formula	space group	case	method	remark	net magnetic moment μ [μ_B/atom]	observed
HfFeCoIn	F-43m, No. 216	-	r2SCAN	-	0.00	-
D8m Mo5Si3	-	-	rVV10	-	0.00	-
MnFeB	Pmma, No. 51	-	r2SCAN	-	1.62	-
Zn3FeO4	C222, No. 21	-	r²SCAN+U	-	0.00	-
Sr2GaTaO6	P4/mcc, No. 124	-	r2SCAN	-	0.00	-
MnFe3Co3	Fmm2, No. 42	-	r²SCAN+rVV10	-	2.45	-
Ag2Rh3Zn	P4/mmm, No. 123	same cell size and shape as Ag2Cu3Zn	WC	-	0.00	-
SrAu3Sc4O12	Im-3	-	r2SCAN	-	0.05	-
SrSmNiO4	I4mm, No. 107	-	r2SCAN	4f moments left out; the magnetic order is undecided	0.00	-
antifluorite Na2S	Fm-3m, No. 225	-	r²SCAN+rVV10	-	0.00	-
HfMoO4	P21/c	-	r²SCAN+rVV10	-	0.00	-
Co2Pt2PdNi	P4mm, No. 99	-1.5% biaxial strain parallel to (001)	mBEEF	-	0.99	-
Mo3S4Se2	P3m1, No. 156	same cell size and shape as Zr3S4Se2	MS-PBEl	-	0.67	-
TaSbO5	Cc, No. 9	-	r2SCAN	-	0.00	-
TiAl3-type VPd3(100) slab	-	3.8 Å thick film	r2SCAN	not the ground state	0.59	-
VSe2	Cmce, No. 64	-	v2-sregTM	-	0.33	-
karelianite (V2O3)	-	-	BLYP	in its own antiferromagnetic order	0.00	-
PbBi2MgTi2O9	P3c1, No. 158	-	HSEsol	-	0.00	-
Cs3Ac2NpS6	C2/m	-	r²SCAN+rVV10	-	0.00	-
Sr2Zn2TiN4	P21, No. 4	-	r2SCAN	-	0.00	-
SrRh6As4	P-6m2, No. 187	-	r2SCAN	-	0.00	-
XA-type Fe2CoSi	-	-	r2SCAN	-	1.31	saturation moment per atom = 1.248 μB (inverse Heusler Xa (Hg2CuTi type))
Li2Ba3Zr(PO4)4	P3	-	r2SCAN	-	0.00	-
Ta2CrMnCo2	C2/m	-	r2SCAN	doubtful: the cells may be in different spin or electronic states, so their differences needn't come from the stated change	0.24	-
FrZnAmTe3	Cmcm	-	r²SCAN+rVV10	-	0.00	-
Cs2MoOI5	I4mm, No. 107	-	HSE06	not the ground state	0.11	-
WO	Cccm	-	r²SCAN+U	-	0.00	-
Mg3Mn2Si4O14	C2/c, No. 15	-	r²SCAN+U	-	0.35	-
Cs2I3O8(IO3)	P21, No. 4	-	HSEsol	-	0.00	-
EuPd2Si2	I4/mmm, No. 139	-	HSEsol	in its own antiferromagnetic order	0.00	-
La6TcO12	R-3	-	r2SCAN	the magnetic order is undecided	0.05	-
CaY2H6	Immm	-	r2SCAN	-	0.00	-